Formula  Symmetry  Case  Functional  Volume [Å³/atom]  measured
SnAl2Pd8  Immm, no. 71  -  r2SCAN  15.4  -
Zn7Ag5  C2/m, no. 12  -  r2SCAN  15.4  -
Al2Ga3InN6  P31m, no. 157  -  PBEsol  11.6  -
Bi2RhY  I4/mmm, no. 139  -  r2SCAN+rVV10  24.5  -
Zn7HgS6Te2  P3m1, no. 156  under biaxial strain of +1% in the (0001) plane  r2SCAN  22.8  -
TlBaMg2VO4(PO4)2  P-3  -  r2SCAN+rVV10  12.7  -
TaB  Cmcm  -  PET-OMAD-S (machine-learned potential)  11.1  volume 11.21 Å³/atom (diffraction)
Po3AsP  P2/m, no. 10  superlattice, 1/1 stacking  rev-vdW-DF2  29.2  -
Cs5AgCl4  I4/mmm  -  PET-MAD-S 1.6 (machine-learned potential)  44.2  -
Al2Ag4Y3  C2/m, no. 12  -  r2SCAN  21.8  -
K3PaS8  I-42m  -  r2SCAN+rVV10  27.1  -
Cr5W3  P4/mmm, no. 123  -  PBEsol  12.9  -
GaAgCuBO4  I-4, no. 82  -  r2SCAN  10.5  -
Sb2Te3  R-3m  -  PBEsol  31.5  volume 31.97 Å³/atom (302 K, diffraction)
KCu3O10As2  C2/m, no. 12  -  r2SCAN  13.2  -
PaCdRb2Se4  P2/m, no. 10  -  r2SCAN+rVV10  30.4  -
C2H6OSe  P-1, no. 2  -  r2SCAN+rVV10  9.4  volume 10.06 Å³/atom (173 K, diffraction)
La3CoSn  Pm-3m  -  r2SCAN  29.5  -
CrTl2I6  Fm-3m, no. 225  -  r2SCAN+U+rVV10  36.3  -
Ti2ZnMgO6  R3, no. 146  -  r2SCAN  10.3  -
V2CAs  P63/mmc  -  r2SCANh  11.6  -
Al4Co3Ru  P4/mmm, no. 123  -  r2SCAN  11.8  -
La2HoO4Cl  P4/mmm, no. 123  -  PBEsol  17.7  -
La3Si5  P-62c, no. 190  -  r2SCAN  23.6  -